Simulation summary

With PBEsol, for the best-conducting or the mean polarisation, we obtain for Al2Nb3ZrC2 (P3m1, No. 156) (wavelength: 450, thickness: 10) an energy of the lowest plasmon for the best-conducting or the mean polarisation of 19.48 eV. Calculations on L12 Mn3Pt (Pm-3m) with GGA-PBE yield a formation energy of -0.2 eV per atom. With PET-OMat-S+D3(BJ) (machine-learned potential), we obtain for cuprite (red copper oxide) (at 4 GPa) a volume of 12 Å³ per atom. As measured, Cu2O (Pn-3m) at ambient pressure has a volume of 12.97 Å³/atom (diffraction). With DD-r2SCANH with spin-orbit coupling, we obtain for PtNa2H6 (Fm-3m, No. 225) an excess of the least direct gap over the band gap by DD-r2SCANH of 0.86 eV. Calculations on Al2WTi (P4/mmm, No. 123) (on the lattice of TiCuAl2) with GGA-PBE yield a calculated band gap of 0.0 eV. Calculations on thallium bismuth disulfide (R-3m, No. 166) (at 6 GPa) with GGA-PBEsol yield a change in volume of -9.594 %. Calculations on RbSeH (P4/nmm, No. 129) with DD-RSH-CAM with spin-orbit coupling yield a calculated band gap of 4.5 eV. With RPBE, we obtain for the (100) surface plane of PdBiTe (P213, No. 198) an adsorption energy of O by RPBE of 1.32 eV, an adsorption energy of OH by RPBE of 0.60 eV and an adsorption energy of O less that of OH by RPBE of 0.72 eV. With PET-OMAD-S+D3(BJ) (machine-learned potential), we obtain for a two-dimensional crystal of HfSSe (P3m1, No. 156) (1 layer) a cleavage energy of 0.7 J/m². Calculations on chromium(III) phosphide (Pnma, No. 62) with r²SCAN yield a formation energy of -0.6 eV per atom. In experiments on it, the formation enthalpy is -124.2 kJ/mol (298.15 K, chemical vapour transport equilibria). With the Hubbard-I limit (on PBEsol, with multiplets scaled to measurement), we obtain for InEu2KS4 (I-42m, No. 121) a f ion's valence in the Hubbard-I limit of 2. Calculations on fluorite-type platinum dialuminide (Fm-3m, No. 225) (+2.4% biaxial strain in the (110) plane) with GGA-PBEsol yield a density of 7.955 g/cm³, a mean distance to the nearest neighbour of 2.553 Å, a shortest distance from Pt to its first shell of neighbours of 2.553 Å, a longest distance from Pt to its first shell of neighbours of 2.582 Å and a strain normal to the (110) plane of -3.284 %. When unstrained PtAl2 (Fm-3m) is measured, the density is 7.963 g/cm³ (X-ray). Calculations on MgScB4 (Pmmm) with GGA-PBEsol yield a volume of 10 Å³ per atom. With GGA-PBEsol, we obtain for HfZr4O10 (Immm, No. 71) (at 6 GPa) (remark: doubtful) a hole mass (harmonic mean over directions) of 0.707 m_e. With r2SCAN+D4, we obtain for chalcopyrite silver selenogallate an electron effective mass of 0.11 electron masses. With r2SCAN+U, we obtain for AgFeCl6 (P2/m) a largest atomic moment of 4.05 μB, a magnetisation of 0.00 T and a lead of parallel spins over the best other order of -6 meV per magnetic atom. With r²SCAN, we obtain for Cs2SiF6 (Fm-3m) a centre of the filled Cs p states of -4.03 eV and a height of the F p band's lower edge above the Cs p band's upper edge of -1.55 eV. With r²SCAN, we obtain for vanadium ferrite (Imm2, No. 44) a largest atomic moment of 3.61 μB, a magnetisation of 0.32 T and a lead of parallel spins over the best other order of -225 meV per magnetic atom. Measurements on Fe2VO4 (spinel, Fd-3m) find a saturation moment per atom of 0.109 μB (4 K). With Golden-rule ionisation rates on PBE orbitals with energies corrected to HSE06, we obtain for a layer of sphalerite-structure SiC 10 micrometres thick containing 7 × 10¹⁵ dopants per cubic centimetre a holes' ionisation threshold of 3.60 eV. Calculations on AgSrP (P63/mmc, No. 194) with GGA-PBEsol (remark: without LO-TO splitting) yield a highest zone-center phonon of 251 cm⁻¹. With HSE, we obtain for rubidium germanium tribromide (R-3, No. 148) a calculated band gap of 4.0 eV. In the lab, RbGeBr3 (perovskite) shows a band gap of 2.74 eV. Calculations on ZnHgO2 (R-3m, No. 166) with HSE yield a calculated least direct gap of 2.31 eV. Calculations on ScCs3Br6 (P21/c, No. 14) with r2SCAN+rVV10 yield a formation energy of -2.0 eV per atom. Calculations on LiReIr2 (P-6m2) with GGA-PBE yield a density of 16.63 g/cm³, an energy above competing phases of 54 meV/atom, a cohesive energy of 6.20 eV/atom and a states at Fermi level of 0.62 per eV per atom. With GGA-PBEsol, we obtain for half-Heusler MgLiAs a lowest optical phonon at the zone centre (negative if imaginary) of 248.3 cm⁻¹, a mean lattice thermal conductivity at 300 K of 9.575 W/(m K) and a mean lattice thermal conductivity at 300 K with a single isotope of each element of 9.753 W/(m K). With r2SCAN+rVV10, we obtain for HfCu2Ba2Se5 (C2/m, No. 12) a lowest optical vibration at Γ of 33 cm⁻¹, a highest vibration at Γ, with the longitudinal shift of 219 cm⁻¹ and a mean frequency of the polar vibrations of 52 cm⁻¹. Calculations on B2AsSb (R3m, No. 160) with DFT-LDA yield a hole mass (harmonic mean over directions) of 0.227 m_e. Calculations on Sc3ErO6 (R3, No. 146) with r²SCAN yield a static dielectric constant of 18. Calculations on BaTl4S3 (I4/mcm, No. 140) with r²SCAN yield a density of 7.60 g/cm³, an energy above competing phases of 74 meV/atom and a cohesive energy of 3.25 eV/atom. Calculations on alpha-Zr2N2S (at 2 GPa) with GGA-PBEsol yield a lowest optical phonon at the zone centre (negative if imaginary) of 163.4 cm⁻¹, a mean lattice thermal conductivity at 300 K of 17.15 W/(m K), a lattice thermal conductivity across the c axis at 300 K of 20.40 W/(m K), a lattice thermal conductivity along the c axis at 300 K of 10.66 W/(m K) and a mean lattice thermal conductivity at 300 K with a single isotope of each element of 18.10 W/(m K). Calculations on rhombohedral sodium azide with the Bethe-Salpeter equation (on r2SCAN's bands) yield a binding energy of the lowest singlet exciton by the Bethe-Salpeter equation of 4.047 eV, a height of the first bright exciton above the lowest singlet of 3162 meV and a height of the lowest singlet exciton above the lowest triplet of 1020.8 meV. With r2SCAN+rVV10, we obtain for SrI2 (Pca21) a density of 4.53 g/cm³ and a cohesive energy of 3.55 eV/atom. In the lab, SrI2 (Pbca) shows a density of 4.5 g/cm³ and a cohesive energy of 3.23 eV per atom (heats of formation).